crystal & space group & system & measured & method & remark & result \\
\hline
trigonal W2MoSe4S2 & P3m1 & - & - & HSE06 with spin–orbit coupling & - & undoped Seebeck coefficient (a, 600 K) -202 μV/K; undoped Seebeck coefficient (a, 900 K) -165 μV/K \\
cubic Cu3TaTe4 (copper tantalum telluride) & P-43m & - & - & r²SCAN & - & band gap's slope at 300 K (by vibrations at a fixed lattice) -0.25 meV/K; band gap's zero point shift (by vibrations at a fixed lattice) -21 meV; band gap's shift at 300 K (by vibrations at a fixed lattice) -81 meV \\
Ca6Ge2O & Fm-3m & holes & - & r2SCAN with spin–orbit coupling & The undoped crystal's own electrons and holes change the coefficient by 10 μV/K or more up to 10¹⁹ per cm³ at 600 K and up to 10²⁰ at 900 K, and the second set's often at heavier doping and lower temperature too. Those values, of which some even have their sign reversed, hang on the gap, and on giving electrons and holes the same relaxation time. r2SCAN usually makes a gap too narrow. HSE06 gives these bands a gap of 0.79 eV & highest power factor over relaxation time (300 K) 23 ×10¹⁰ W/(m K² s); highest power factor over relaxation time (600 K) 33 ×10¹⁰ W/(m K² s); highest power factor over relaxation time (900 K) 39 ×10¹⁰ W/(m K² s) \\
famatinite-type Cu3SbSe4 & - & point defect As_Sb, 1 of 4 replaced & - & r²SCAN & - & substitution energy 0.36 eV \\
(010)-oriented orthorhombic ZnGaNO surface & Pmc2_1 & 11.2 Å thick film & - & GGA-PBEsol & - & surface electron affinity 4.75 eV \\
IrPtBi6 & C2/m & - & - & r2SCAN+rVV10 & - & mean Bader charge (Ir) -0.82 e; mean Bader charge (Pt) -0.84 e; mean Bader charge (Bi) 0.28 e \\
monoclinic Ge7F16 & Cc & - & - & r2SCAN+rVV10 & - & mean Bader basin volume (Ge) 15.7 Å³; mean Bader basin volume (F) 13.8 Å³ \\
monoclinic Tl3Y2CrSe6 (thallium yttrium chromium selenide) & C2/m & - & - & r2SCAN+rVV10 & - & nearest neighbours (Cr–Se) 2.61 Å; nearest neighbours (Y–Se) 2.84 Å; nearest neighbours (Tl–Se) 3.23 Å \\
Hg0.5Zn0.5Te/In0.4375Al0.5625Sb on Hg0.5Zn0.5Te(110) & - & - & - & HSE06 with spin–orbit coupling & this method failed a lab check: barrier for electrons & electron barrier from the first layer into the second 0.640 eV \\
tetragonal CaGdCo4As4 (calcium gadolinium cobalt arsenide) & P4/mmm & (001)-oriented surface & - & r²SCAN & - & work function 2.00 eV \\
tetragonal intermetallic Fe3CoAl4 & I4/mmm & - & - & r²SCAN & - & formation energy -0.26 eV/atom \\
orthorhombic intermetallic CrNi2Pt3 & Cmmm & - & - & r²SCAN & - & sizes of spin moments (with spin-orbit coupling, Ni) 0.86 μB; sizes of spin moments (with spin-orbit coupling, Pt) 0.13 μB; net spin moment (with spin-orbit coupling) 1.49 μB per formula unit \\
V2Ni & Fmmm & - & - & r²SCAN & - & formation energy -0.14 eV/atom \\
Ba5Al2S8 & Cmce & - & - & r2SCAN+rVV10 & - & formation energy -2.15 eV/atom \\
FrTlNiF6 & Imma & - & - & r2SCAN+U & - & hole mass (along a) 1.9 m_e \\
orthorhombic HgSO4 & Pmn2_1 & - & volume 12.65 Å³/atom (diffraction) & rVV10 & - & volume 13.2 Å³/atom \\
monoclinic Na5AuO3 (sodium gold oxide) & C2/m & - & - & r²SCAN & - & volume 15.1 Å³/atom \\
Sc2PtSn & P4/mmm & (110) surface, 6.9 Å film & - & optPBE-vdW & doubtful: it includes the strain energy of another functional's geometry & surface energy 0.97 J/m2 \\
cubic intermetallic WCrMnAl & F-43m & - & - & r²SCAN & - & sizes of spin moments (with spin-orbit coupling, W) 0.54 μB; sizes of spin moments (with spin-orbit coupling, Cr) 1.49 μB; sizes of spin moments (with spin-orbit coupling, Mn) 1.21 μB; net spin moment (with spin-orbit coupling) 2.02 μB per formula unit \\
tetragonal intermetallic MnPt5Cu2 & I4/mmm & - & - & r²SCAN & - & reflectance (450 nm) 59 %; reflectance (550 nm) 63 %; reflectance (633 nm) 67 %; reflectance (650 nm) 67 % \\
MgGa4O7 & C2/c & - & - & r²SCAN & - & shortest distance from Ga to its first shell of neighbours 1.804 Å; longest distance from Ga to its first shell of neighbours 1.884 Å \\
rhombohedral ZnAlAsSe & R3m & - & - & PET-OMat-S (machine-learned potential) & - & volume 23.6 Å³/atom \\
cubic KEuMnH6 (potassium europium manganese hydride) & F-43m & - & - & r²SCAN & - & nearest neighbours (Mn–H) 1.65 Å; nearest neighbours (Eu–H) 2.68 Å; nearest neighbours (K–H) 2.68 Å \\
triclinic La4RuSi5O18 & P1 & - & - & PBE0 & - & calculated least direct gap 3.53 eV; density 4.52 g/cm³; energy above competing phases 117 meV/atom \\
tetragonal BaLuCuNiO5 & P4mm & - & - & r²SCAN & - & calculated band gap 0.00 eV \\
Sr6ZnRu2O12 & C2/m & - & - & r²SCAN & - & Neel temperature 79 K; mean field temperature 377 K; Curie Weiss temperature -419 K; magnon bandwidth 67 meV; fastest magnon speed 28 km/s; slowest magnon speed 1.7 km/s \\
hexagonal Sr3SbBO3 & P6_3/mmc & point defect V_O & - & HSE & - & transition level above valence band (+2/+1) 0.56 eV; transition level below conduction band (+2/+1) 2.36 eV; transition level above valence band (+1/0) 1.00 eV; transition level below conduction band (+1/0) 1.93 eV \\
wurtzite BP & P63mc & Se on P's site & - & a hydrogen-like model (on r2SCAN's band mass) & a hydrogen-like estimate & defect's donor level by HSE06, below the conduction-band bottom 0.06 eV; defect's deepest level by HSE06, from the nearer band edge 0.06 eV \\
Sr3Mn2O7 & I4/mmm & - & - & r2SCAN+U shifted to the HSE06 gap & - & refractive index at long wavelengths 2.35; electronic permittivity 5.54; refractive index at 589 nm 2.58; birefringence at long wavelengths 0.011; birefringence at 589 nm 0.109; onset of direct absorption at 1 per μm 2.43 eV \\
tetragonal YOCl & P4/nmm & - & - & r2SCAN+rVV10 & - & hole self-trapping energy 0.55 eV; depth of the self-trapped hole's level 1.48 eV \\
Cd2TiSnO6 & P21/c & (012) surface & - & r²SCAN & - & surface energy 1.28 J/m2 \\
amorphous SiO2/largely crystalline HfO2 stack with an Mo–Ta oxide layer, 50% Mo and 50% Ta & - & - & - & r2SCAN with HSE06's opening & a learned potential made the glass & calculated slab gap 3.256 eV \\